RbCu2H3 (#63) by HSE -> calculated least direct gap 2.85 eV, calculated band gap with spin-orbit coupling 2.72 eV
monoclinic CrCl3, at the r2SCAN+U+rVV10 geometry by G₀W₀@r2SCAN+U -> calculated least direct gap 4.38 eV; vs experimental value: optical gap 3.1 eV (monoclinic layered, optical transmission)
InSn2I5 (#140) by HSE -> calculated least direct gap 1.99 eV, calculated band gap with spin-orbit coupling 1.71 eV, calculated least direct gap with spin-orbit coupling 1.86 eV
K4Ti2NH2OF15 (#1) by HSE -> calculated least direct gap 4.88 eV
Sr3O2(SO4) (Cmc21) by HSE -> calculated least direct gap 3.96 eV, calculated band gap with spin-orbit coupling 3.96 eV
B2AsP (#122) by HSE -> calculated least direct gap 2.05 eV, calculated band gap with spin-orbit coupling 1.83 eV
LiBaNiF6 (#9) by HSE -> calculated least direct gap 3.28 eV
ScP2O7 (#4) by HSE -> calculated least direct gap 0.54 eV
CaYbH2Cl2 (P4mm) by HSE -> calculated least direct gap 2.65 eV, calculated band gap with spin-orbit coupling 2.01 eV, calculated least direct gap with spin-orbit coupling 2.04 eV
benzene I (C6H6) by r2SCAN+rVV10 -> calculated least direct gap 4.75 eV; vs experimental value: band gap 8.0 eV (upper end of the quoted range of measured gaps)
spinel ZnSc2O4 by r2SCANh -> calculated least direct gap 4.62 eV, density 4.40 g/cm³, energy above competing phases 40 meV/atom
ZnInGaO4 (#160) by HSE -> calculated least direct gap 3.01 eV, calculated band gap with spin-orbit coupling 3.00 eV; vs experimental value: ZnInGaO4 (R-3m): band gap 3.5 eV (single crystal), band gap 3.27 eV (powder, optical gap)
SrLa2ZrO6 (R3) by HSE -> calculated least direct gap 5.97 eV, calculated band gap with spin-orbit coupling 5.65 eV
CdSbSe2Cl (#12) by HSE -> calculated least direct gap 1.85 eV, calculated band gap with spin-orbit coupling 1.78 eV, calculated least direct gap with spin-orbit coupling 1.78 eV
Rb2ReF7 (#15) by HSE -> calculated least direct gap 3.66 eV
Fr3AlH6 (#225) by r²SCAN -> calculated least direct gap 3.20 eV, calculated band gap with spin-orbit coupling 2.57 eV, calculated least direct gap with spin-orbit coupling 3.21 eV
TlOs(SO4)2 (#12) by HSE -> calculated least direct gap 2.24 eV
Mg2ZnSnF8 (#65) by r²SCAN -> calculated least direct gap 4.19 eV, calculated band gap with spin-orbit coupling 3.87 eV
Sr2LaAgTe4 (#10) by r2SCAN+rVV10 -> calculated least direct gap 1.27 eV, calculated band gap with spin-orbit coupling 0.84 eV
(NH4)2C6O8N6 (#12) by r2SCAN+rVV10 -> calculated least direct gap 1.41 eV
RuInGa2 (#31) by HSE -> calculated least direct gap 1.23 eV
RbFeScS3 (#63) by HSE -> calculated least direct gap 1.80 eV
WSeS (C2/m) by HSE -> calculated least direct gap 1.68 eV, calculated band gap with spin-orbit coupling 1.45 eV; vs experimental value: WSeS (P3m1): optical gap 1.84 eV (film, 1 layer, photoluminescence band centre); WSeS (alloy, P63/mmc): optical gap 1.77 eV (1 layer, micro-photoluminescence peak)
BiMg2GaO6 (#146) by HSE -> calculated least direct gap 2.81 eV, calculated band gap with spin-orbit coupling 2.73 eV
LaTa7O19 (#188) by r2SCANh -> calculated least direct gap 4.54 eV, calculated band gap with spin-orbit coupling 4.41 eV, density 8.45 g/cm³, energy above competing phases -16 meV/atom
SmGdO2Cl2 (#99) by HSE (remark: 4f levels left out) -> calculated least direct gap 6.21 eV
CsHoMnCl6 (#149) by r2SCAN+U+rVV10 (remark: 4f levels left out) -> calculated least direct gap 4.74 eV
orthorhombic MoO3 by MS2 -> calculated least direct gap 3.10 eV; vs experimental value: MoO3 (orthorhombic alpha-MoO3, Pnma): smallest direct gap 3.2 eV (nanostructure, diffuse reflectance spectroscopy)
Ba6N3ClF2 (#164) by r2SCAN+rVV10 -> calculated least direct gap 1.11 eV
Rb5IBr4 (Immm) by HSE -> calculated least direct gap 5.01 eV, calculated band gap with spin-orbit coupling 4.75 eV, calculated least direct gap with spin-orbit coupling 4.75 eV
YUCl6 (R-3) by HSE -> calculated least direct gap 3.00 eV
ordered FrI0.25Cl0.75 (#65) by HSE -> calculated least direct gap 4.77 eV, calculated band gap with spin-orbit coupling 4.47 eV, calculated least direct gap with spin-orbit coupling 4.47 eV